First-principles data

Na6Fe2C4O16S (No. 70); r2SCAN+U; per-atom electron population of the occupied Fe(3d) states: 6.2; VBM-referenced center of mass of the occupied Fe 3d partial DOS: -3.22 eV; per-atom electron population of the occupied C(2p) states: 1.4; VBM-referenced center of mass of the occupied C 2p partial DOS: -7.41 eV; per-atom electron population of the occupied S(3p) states: 1.2; VBM-referenced center of mass of the occupied S 3p partial DOS: -7.71 eV
InN (No. 136), (001)-plane biaxial strain: -1.5%; GFN1-xTB (tight binding); average volume per atom: 18.0 A^3/atom; vs expt.: unstrained InN (P63mc): volume 15.39 Å³/atom (diffraction)
Dy on SiGe(001); r2SCAN; interface energy E_int: -2.26 J/m^2
BiLaS3 (No. 11); r2SCAN+rVV10; bulk modulus K: 65 GPa
Zn5Cu2Ca (No. 71); r2SCAN; calcium 3d density of states at the Fermi energy per eV per calcium atom: 0.62; copper 3d density of states at the Fermi energy per eV per copper atom: 0.071; zinc 3d density of states at the Fermi energy per eV per zinc atom: 0.007
diamond-cubic Ge (Fd-3m), vacancy of Ge next to interstitial F; HSE06; charge-state transition level (3−/2−) referenced to the VBM: 0.73 eV; charge-state transition level (3−/2−) under the CBM: 0.01 eV
Si3O6I (No. 12); r2SCAN; ΔE_f: -2.68 eV atom⁻¹
AgSbSO2F6 (P21/c); r2SCAN; self-trapping energy of the electron polaron: 1.10 eV; depth of the electron polaron state below the conduction band minimum: 2.22 eV